DFT results

compound & space group & system & functional & volume [Å³/atom] & observed \\
\hline
PtAg2 & P-3m1 & - & r²SCAN & 16.3 & - \\
LiBGeSe₄ & No. 82 & - & PET-OMat-S+D3(BJ) (machine-learned potential) & 21.9 & - \\
ordered Sn₀.₁Ge₀.₉ & No. 82 & - & r²SCAN & 23.9 & - \\
HfRuPdSi₂ & No. 119 & - & PBEsol & 15.1 & - \\
Li₂BaCaH₆ & No. 146 & - & r²SCAN & 11.4 & - \\
full-Heusler HfPd₂Ga & - & - & PET-OMAD-S (machine-learned potential) & 15.9 & - \\
W4GaS8 & F-43m & - & PBE & 18.1 & - \\
SrAgAs & No. 194 & - & r2SCAN+rVV10 & 24.4 & volume 24.55 Å³/atom (diffraction) \\
LuSbO4 & C2/c & - & r2SCAN+rVV10 & 11.8 & - \\
RbTiCl3 & C2/c & - & r2SCAN+U+rVV10 & 26.2 & - \\
B1 scandium mononitride & - & - & r2SCAN+rVV10 & 11.3 & volume 11.39 Å³/atom (diffraction) \\
TiTa₂NbN₄ & No. 10 & external pressure of 3 GPa & PET-OMAD-S (machine-learned potential) & 10.1 & - \\
RbMgAs & No. 129 & - & r2SCAN+rVV10 & 28.1 & - \\
luzonite-type In₀.₂₅Ga₀.₇₅P & - & - & LDA & 21.1 & - \\
SnP₂S₆ & No. 146 & - & r2SCAN+rVV10 & 22.6 & - \\
InAl₂N₂As & No. 119 & - & PET-OMat-S (machine-learned potential) & 16.0 & - \\